double perovskite Ba2MnMoO6 (Fm-3m, no. 225), 600 K / r2SCAN+U / lattice thermal conductivity κ_L: 2.0 W/m-K / monoisotopic lattice thermal conductivity: 2.0 W/m-K / lattice thermal conductivity κ_L for 100 nm grains: 1.8 W/m-K / thermal diffusivity α (lattice only): 0.69 mm²/s / constant-volume volumetric heat capacity ρc_v: 2.84 MJ/(m³ K) / anharmonic phonon linewidth as a percentage of phonon frequency (weighted by heat capacity): 7.1
hexagonal Rb3Ru2Cl9 (P63/mmc, no. 194), 300 K / r2SCAN+rVV10 / a-axis phonon thermal conductivity κ_ph: 0.63 W/m-K / lattice thermal conductivity κ_l in the b direction: 0.63 W/m-K / κ_ph ∥ c: 0.67 W/m-K
hexagonal Tb3WO6(BO3) (P63, no. 173), 300 K / r²SCAN / a-axis phonon thermal conductivity κ_ph: 2.6 W/m-K / lattice thermal conductivity κ_l in the b direction: 2.6 W/m-K / κ_ph ∥ c: 3.6 W/m-K
FeTh2S5 (C2/c), at 600 K / r²SCAN / a-axis phonon thermal conductivity κ_ph: 1.1 W/m-K / lattice thermal conductivity κ_l in the b direction: 0.93 W/m-K / κ_ph ∥ c: 1.2 W/m-K
orthorhombic Co5B16 (Pmma, no. 51), 600 K / r²SCAN (remark: metallic, and in good metals electrons carry most of the heat; the lattice part leaves out scattering by electrons, so may be too high) / a-axis phonon thermal conductivity κ_ph: 5.0 W/m-K / lattice thermal conductivity κ_l in the b direction: 9.2 W/m-K / κ_ph ∥ c: 6.6 W/m-K
monoclinic BaNiNpO6 (C2, no. 5), 600 K / r2SCAN+U / lattice thermal conductivity κ_L: 1.6 W/m-K / monoisotopic lattice thermal conductivity: 1.6 W/m-K / lattice thermal conductivity κ_L for 100 nm grains: 1.4 W/m-K / thermal diffusivity α (lattice only): 0.64 mm²/s / constant-volume volumetric heat capacity ρc_v: 2.50 MJ/(m³ K) / anharmonic phonon linewidth as a percentage of phonon frequency (weighted by heat capacity): 6.1
orthorhombic SrScO(BO3) (Pnma, no. 62), 300 K / r²SCAN / lattice thermal conductivity κ_L: 5.4 W/m-K / monoisotopic lattice thermal conductivity: 5.5 W/m-K / lattice thermal conductivity κ_L for 100 nm grains: 4.1 W/m-K / thermal diffusivity α (lattice only): 2.3 mm²/s / constant-volume volumetric heat capacity ρc_v: 2.31 MJ/(m³ K) / anharmonic phonon linewidth as a percentage of phonon frequency (weighted by heat capacity): 2.0
rhombohedral KLi6BiO6 (R-3m, no. 166), 300 K / r²SCAN / a-axis phonon thermal conductivity κ_ph: 7.3 W/m-K / lattice thermal conductivity κ_l in the b direction: 7.3 W/m-K / κ_ph ∥ c: 7.5 W/m-K
chalcopyrite CuGaS2, 300 K / r²SCAN / a-axis phonon thermal conductivity κ_ph: 11 W/m-K / lattice thermal conductivity κ_l in the b direction: 11 W/m-K / κ_ph ∥ c: 12 W/m-K; vs observed: thermal conductivity = 9.3 W/(m K) (295 K)
orthorhombic Al2SnO4F2 (Pnma, no. 62), 300 K / r²SCAN / lattice thermal conductivity κ_L: 8.4 W/m-K / monoisotopic lattice thermal conductivity: 8.6 W/m-K / lattice thermal conductivity κ_L for 100 nm grains: 5.5 W/m-K / thermal diffusivity α (lattice only): 3.2 mm²/s / constant-volume volumetric heat capacity ρc_v: 2.63 MJ/(m³ K) / anharmonic phonon linewidth as a percentage of phonon frequency (weighted by heat capacity): 1.2
rhombohedral Sc2GeBr2 (R-3m, no. 166), 600 K / r2SCAN+rVV10 / lattice thermal conductivity κ_L: 3.0 W/m-K / monoisotopic lattice thermal conductivity: 3.1 W/m-K / lattice thermal conductivity κ_L for 100 nm grains: 2.5 W/m-K / thermal diffusivity α (lattice only): 1.8 mm²/s / constant-volume volumetric heat capacity ρc_v: 1.66 MJ/(m³ K) / anharmonic phonon linewidth as a percentage of phonon frequency (weighted by heat capacity): 3.0
tetragonal ordered Mg0.4Cd0.2Zn0.4S (I-4m2, no. 119), 300 K / r²SCAN / lattice thermal conductivity κ_L: 9.4 W/m-K / monoisotopic lattice thermal conductivity: 9.7 W/m-K / lattice thermal conductivity κ_L for 100 nm grains: 4.7 W/m-K / thermal diffusivity α (lattice only): 5.5 mm²/s / constant-volume volumetric heat capacity ρc_v: 1.70 MJ/(m³ K) / anharmonic phonon linewidth as a percentage of phonon frequency (weighted by heat capacity): 1.4